Calculated properties

At the DFT-HSE06 level, monoclinic K2BiF8 (C2/m, #12) shows a largest absolute integrated magnetization in any F atomic sphere of 0.48 μ_B.

At the r2SCAN+U level, Mg2Mn2Ta2O9 (P-3c1) shows a root-mean-square displacement of oxygen along the c axis at 298 K of 0.080 angstrom and a square root of the mean-square displacement (MSD) of O along an axis normal to c at 298 K of 0.074 angstrom.

At the r2SCAN+rVV10 level, triclinic C14H20N6O8S2Zn (P-1, #2) shows a single-crystal elastic constant C11 of 25.7 GPa, a single-crystal elastic constant C12 of 9.7 GPa, a single-crystal elastic constant C13 of 11.6 GPa, a single-crystal elastic constant C22 of 45.7 GPa, a single-crystal elastic constant C23 of 28.4 GPa and a single-crystal elastic constant C33 of 50.2 GPa.

According to DFT-r2SCAN, orthorhombic CsGeF5 (Imma, #74) has a principal component of the electric field gradient at the cesium site of 2.58 ×10²¹ V/m², an EFG asymmetry parameter η at the Cs site of 0.30, a magnitude of CQ(Cs) of 0.214 MHz, a highest ν_NQR(Cs) of 0.045 MHz, a principal component of the electric field gradient at the germanium site of 16.6 ×10²¹ V/m² and an EFG asymmetry parameter η at the Ge site of 0.02.

According to r2SCAN+rVV10, monoclinic Cu2SnS3(010) on a cubic Na3OCl(110) substrate has an interfacial work of separation of 0.976 J m⁻², a shortest film–substrate distance of 1.96 angstrom and an interfacial dipole energy of 2.36 eV.

At the DFT-r2SCAN level, tetragonal InAlN2 (I-42d, #122) shows an elastic shear modulus of 89 GPa and an E-modulus of 228 GPa.

According to r2SCAN+rVV10, RaSnS2 (P21/c) has a convex hull distance ΔE_hull of 0.0 meV/atom, a cohesive energy (E_coh) of 4.29 eV/atom, a crystal density of 5.55 g cm⁻³ and a formation energy per atom including spin-orbit coupling of -1.458 eV/atom.

At the DFT-r2SCAN level, monoclinic TbMoO4F (P2_1/c, #14) shows an upper limit of the phonon spectrum of 995 cm⁻¹, a highest LO phonon frequency at Γ of 995 cm⁻¹, a mean phonon frequency of 358 cm⁻¹, a Debye characteristic temperature from the first moment of the phonon spectrum of 686 K, a widest gap in the phonon density of states of 243 cm⁻¹ and a zero-point vibrational energy of 66.5 meV/atom.

At the DFT-PBEsol level, MgCd2Te3 (Imm2) shows a crystal density of 5.154 g cm⁻³, a nearest-neighbor distance averaged over all atoms of 2.794 angstrom, a length of lattice vector a of 4.587 angstrom, a lattice parameter b of 13.73 angstrom, a c-axis lattice parameter of 6.464 angstrom and a mean bond length between the Cd site and its 4 nearest neighbours of 2.813 angstrom.

According to DFT-r2SCAN, tetragonal Hf2Co2In (P4/mbm, #127) has a Co spin moment magnitude (with SOC) of 1.34 μ_B.

At the DFT-r2SCAN level, nabimusaite (KCa12Si4O18(SO4)2F) shows an average self-force constant of K of 23 N/m, an average self-force constant of Ca of 145 N/m, an average self-force constant of Si of 730 N/m, an average self-force constant of S of 1243 N/m, an average self-force constant of O of 283 N/m and an average self-force constant of F of 128 N/m.

At the DFT-r2SCAN level, Rb2MgHF3 (Immm) shows an average Bader charge of Rb of 0.87 e, an average Bader charge of Mg of 1.76 e, an average Bader charge of H of -0.79 e and an average Bader charge of F of -0.90 e.

According to DFT-HSE06, monoclinic RuAsP (P2/m, #10) has a calculated E_gap of 0.68 eV. In experiments on RuAsP (phase not stated), the optical gap is 0.8 eV (298 K, approximate, sintered powder, diffuse reflectance).

At the r2SCAN+rVV10 level, the (01-12) surface of trigonal cesium hexafluorohafnate (P-3m1, #164) shows an E_surf of 0.28 J m⁻².

At the DFT-r2SCAN level, InGeSbO6 (P42nm) (remark: signs depend on the cell's orientation) shows a r33 (electronic contribution) of 0.17 pm/V, a r13 (electronic contribution) of -0.12 pm/V and a r51 (electronic contribution) of -0.11 pm/V.

At the r2SCAN+rVV10 level, InGaSeS (P3m1) shows an energy separation between the two highest valence bands of 0.46 eV.

According to DFT-r2SCAN, MgPd5Cu2 (I4/mmm) has a Mg–Pd nearest-neighbor distance of 2.68 angstrom, a Pd–Cu nearest-neighbor distance of 2.68 angstrom and a shortest Pd–Pd bond length of 2.68 angstrom.

According to MS-B86bl, orthorhombic Ir2CdAl (Cmmm, #65) has a density of states within about 0.4 eV of the Fermi energy of 0.471 states/eV per atom.

According to DFT-r2SCAN, tetragonal MoCoNi2 (I-4m2, #119) has a T_MFA of 135 K, a paramagnetic Curie temperature θp of -197 K and a total magnon bandwidth W_mag of 151 meV.

According to r2SCAN+rVV10, a film of Ag(001) on Hf-terminated orthorhombic perovskite-type SrHfO3(010) (remark: this method failed a lab check: a work of adhesion's change between two substrates) has an interfacial work of separation of 1.00 J m⁻², a work of adhesion (limited to the metal's work of cohesion) of 1.00 J m⁻² and a Young contact angle θY of 103 degrees.

At the DFT-r2SCAN level, hexagonal Mg14ZrBi (P-6m2, #187) shows a magnitude of CQ(Bi) of 102 MHz and a highest ν_NQR(Bi) of 17.1 MHz.

At the DFT-r2SCAN level, tetragonal LaY5Mg4 (P4/mmm, #123) shows an incompressibility of 38 GPa.

According to r2SCAN+rVV10, triclinic tin(IV) iodate (P-1, #2) has a calculated direct band gap of 3.52 eV and a calculated fundamental gap including spin–orbit effects of 3.29 eV. As measured, it has a band gap of 3.96 eV.

At the DFT-r2SCAN level, W on Hf's site next to a vacancy of Zr in HfZrO4 (Pc) (an ordered alloy) (remark: some electrons of W_Hf–v_Zr(-7) may be the host's own; W_Hf–v_Zr(-7) may not be converged; some electrons of W_Hf(-3) may be the host's own; v_Zr can rearrange into a lower defect; a level of W_Hf–v_Zr may be missing) shows a pairing energy ((W_Hf-Va_Zr)[7-] from W_Hf[3-] + Va_Zr[4-], positive means attraction) of -1.12 eV.

At the DFT-r2SCAN level, monoclinic Sm5Ir2O12 (C2/m, #12) shows an Ir–O nearest-neighbor distance of 1.95 angstrom and a Sm–O nearest-neighbor distance of 2.35 angstrom.

According to r2SCAN+rVV10, a small electron polaron in orthorhombic Bi3B5O12 (Pnma, #62) has a stabilisation energy of the self-trapped state of 0.66 eV, a level depth from the CBM (E_CBM − E) of 2.19 eV, a strain energy of the distorted lattice of 1.53 eV and a hopping barrier of 0.37 eV.

According to r2SCAN+D4, monoclinic tellurium dioxide (P2_1/m, #11) has a ΔEf of -1.01 eV/atom. Experimentally, TeO2 (P41212) has a formation enthalpy of -77.69 kcal/mol (298 K).

At the DFT-PBEsol level, AgCu2PSe4 (I-42m) (remark: doubtful: the gap is so narrow that the bands may be crossed or inverted) shows a calculated E_gap of 0.07 eV.

At the HSE12s level, monoclinic RbFeSe2 (C2/c, #15) shows a calculated E_gap of 2.37 eV.

At the DFT-r2SCAN level, tetragonal Ta5Mo4Zn (P4/mmm, #123) (remark: metallic, and in good metals electrons carry most of the heat) shows a ratio of bulk to shear moduli (K/G) of 2.92, a longitudinal speed of sound of 4.86 km/s, a vt of 2.36 km/s, an average speed of sound of 2.65 km/s, a T_Debye of 310 K and a minimum lattice thermal conductivity κ_min of 0.82 W m⁻¹ K⁻¹.

At the DFT-r2SCAN level, tetragonal ErFeC (P4_2/mmc, #131) shows an average volume per atom of 15.4 Å³ per atom.

According to PBEsol+DMFT, Al substituting for Fe in Zr3FeN (Cmcm) (1 in 6) has a largest screened d-shell local moment in the paramagnetic phase of 0.418 μ_B and an instantaneous d-shell moment (maximum over sites) of 1.868 μ_B.